Ba4Pd2PtO10 in P21/c; r²SCAN; V/N: 15.3 A^3/atom
MgZn2O3 in I-4m2, at 2 GPa; TM; V/N: 11.8 A^3/atom
HfVZn2 in R3m; r²SCAN; V/N: 15.6 A^3/atom
La4Pt in I4/m; r²SCAN; V/N: 33.3 A^3/atom
Ca2HgSn in Fm-3m; r²SCAN; V/N: 27.9 A^3/atom
CoNiAl12 in P-1, +1.2% [001] uniaxial strain; r²SCAN; V/N: 15.1 A^3/atom
TiGeO4 in F-43m; PBEsol+U; V/N: 22.8 A^3/atom
V2InN in R-3m; MACE-MPA-0 (machine-learned potential); V/N: 12.9 A^3/atom
SrCaSi in Pnma; r²SCAN; V/N: 30.2 A^3/atom; vs experiment: volume = 30.63 Å³/atom (diffraction)
SnSb2O7 in C2221; r2SCAN+rVV10; V/N: 11.6 A^3/atom
CuZn2GaTe4 in I-42m; r2SCAN+rVV10; V/N: 27.5 A^3/atom
GaAl2AsP2 in Cm; PBEsol; V/N: 21.1 A^3/atom